First-principles data

Q: What does r2SCAN and r2SCAN+rVV10 give for Mo2SeS3 (space group P-6m2)?
A: The electronic permittivity is 12.1, the ionic permittivity is 0.15, the refractive index is 3.48, the birefringence is 1.430, the reflectance below the gap is 0.307 and the electronic polarisability is 21.1 Å³ per formula unit.

Task: estimate the r2SCAN and r2SCAN+rVV10 result for monoclinic Bi$_3$Te$_4$O$_{10}$Cl$_5$ (space group C2/m) (remark: has imaginary modes).
Answer: electronic permittivity 5.08, refractive index 2.25, birefringence 0.215, reflectance below the gap 0.149, electronic polarisability 55.8 Å³ per formula unit and highest polar longitudinal frequency 867 cm-1

Q: What does r²SCAN give for tetragonal Ba$_4$SrO$_5$ (space group I4/m)?
A: The electronic permittivity is 3.83, the ionic permittivity is 47.6, the refractive index is 1.96, the birefringence is 0.004, the reflectance below the gap is 0.105 and the electronic polarisability is 23.7 Å³ per formula unit.

Task: estimate the HSE result for LiNbO3-type MgSnO$_3$.
Answer: electronic permittivity 3.61, refractive index 1.90, birefringence 0.008, reflectance below the gap 0.096 and electronic polarisability 6.17 Å³ per formula unit

Q: What does HSE give for rhombohedral Sn$_5$O(PO$_4$)$_6$ (space group R-3)?
A: The electronic permittivity is 2.51, the refractive index is 1.58, the birefringence is 0.027, the reflectance below the gap is 0.051 and the electronic polarisability is 42.8 Å³ per formula unit.

Task: estimate the r2SCAN and r2SCAN+rVV10 result for tetragonal Cd$_4$TeSe$_2$S (space group I-42m).
Answer: electronic permittivity 6.57, ionic permittivity 3.43, refractive index 2.56, birefringence 0.012, reflectance below the gap 0.193 and electronic polarisability 35.9 Å³ per formula unit

Q: What does HSE give for tetragonal SrCu$_2$(BO$_3$)$_2$ (space group I4/mcm)?
A: The electronic permittivity is 3.03, the refractive index is 1.74, the birefringence is 0.245, the reflectance below the gap is 0.073 and the electronic polarisability is 13.0 Å³ per formula unit.

Task: estimate the HSE result for trigonal CaMn$_2$As$_2$ (space group P-3m1).
Answer: electronic permittivity 8.88, refractive index 2.98, birefringence 0.030, reflectance below the gap 0.248 and electronic polarisability 18.6 Å³ per formula unit

Q: What does r2SCAN and r2SCAN+rVV10 give for tetragonal Cd$_2$GeSiAs$_4$ (space group I-4)?
A: The electronic permittivity is 12.6, the ionic permittivity is 2.35, the refractive index is 3.55, the birefringence is 0.045, the reflectance below the gap is 0.314 and the electronic polarisability is 36.9 Å³ per formula unit.

Q: What does r2SCAN+rVV10 and HSE06 give for Bi2MnSe4 (space group C2/m)?
A: The electronic permittivity is 12.3, the refractive index is 3.50, the birefringence is 0.384, the reflectance below the gap is 0.309, the electronic polarisability is 34.8 Å³ per formula unit and the highest polar longitudinal frequency is 228 cm-1.

Experiment gives AlPO4 (P3121) an electronic permittivity of 2.32 (in the basal plane, optical value quoted from Weber's handbook) and a refractive index of 1.524 (berlinite, at 589 nm).
Q: What does HSE give for berlinite (AlPO4) (space group P3121)?
A: The electronic permittivity is 2.28, the refractive index is 1.51, the birefringence is 0.009, the reflectance below the gap is 0.041 and the electronic polarisability is 5.55 Å³ per formula unit.

Q: What does HSE give for orthorhombic TlAgTe (space group Pnma)?
A: The electronic permittivity is 14.2, the refractive index is 3.76, the birefringence is 0.314, the reflectance below the gap is 0.336 and the electronic polarisability is 16.1 Å³ per formula unit.